Formula; Space group; System; Functional; Result; observed
Cm2Cl5; C2/c; -; HSE06; calculated smallest valence-to-conduction band separation at the same k-point 0.53 eV; -
Ge2ON2; Cmc2_1; -; HSE06; "calculated smallest valence-to-conduction band separation at the same k-point 4.12 eV; calculated fundamental gap including spin–orbit effects 4.12 eV"; -
Na2Ti3O7; P21/m; on the r2SCAN structure; HISS; calculated smallest valence-to-conduction band separation at the same k-point 5.65 eV; optical gap = 3.7 eV (pristine, undoped, UV-vis diffuse reflectance)
BiTaO4; Pnna; on the r2SCAN structure; G0W0@r²SCAN; calculated smallest valence-to-conduction band separation at the same k-point 4.67 eV; BiTaO4 (P-1): band gap = 2.77 eV (powder, UV-visible diffuse reflectance)
KCrSnS4; Pm; -; HSE06; calculated smallest valence-to-conduction band separation at the same k-point 2.36 eV; -
C10H16N10S2Zn; C2/c; -; r²SCAN+rVV10; calculated smallest valence-to-conduction band separation at the same k-point 4.78 eV; -
VNaSi2O6 pyroxene; -; -; HSE06; calculated smallest valence-to-conduction band separation at the same k-point 3.37 eV; -
Be2CeBa2P4; C2/m; -; HSE06; "calculated smallest valence-to-conduction band separation at the same k-point 1.34 eV; calculated fundamental gap including spin–orbit effects 0.96 eV"; -
K2PbSnO4; Pmn21; -; r2SCAN; "calculated smallest valence-to-conduction band separation at the same k-point 3.02 eV; calculated fundamental gap including spin–orbit effects 2.86 eV"; -
EuLi2K5F10; Pnma; -; HSE06; calculated smallest valence-to-conduction band separation at the same k-point 5.10 eV; -
LuScPdB3C3Bi; R3; -; HSE06; calculated smallest valence-to-conduction band separation at the same k-point 0.64 eV; -
Sn3Ag3Ge2P6; I-43m; -; HSE06; calculated smallest valence-to-conduction band separation at the same k-point 1.42 eV; -
half-Heusler TiPtSn; F-43m; -; revPBE+D3; calculated smallest valence-to-conduction band separation at the same k-point 1.56 eV; -
BeO; Pnma; -; HSE06; calculated smallest valence-to-conduction band separation at the same k-point 9.09 eV; BeO (P63mc): band gap = 10.6 eV
K3MoCl6; P21/c; -; r²SCAN+U+rVV10; calculated smallest valence-to-conduction band separation at the same k-point 3.85 eV; -
OsAmBa2O6; Fm-3m; -; HSE06; calculated smallest valence-to-conduction band separation at the same k-point 1.17 eV; -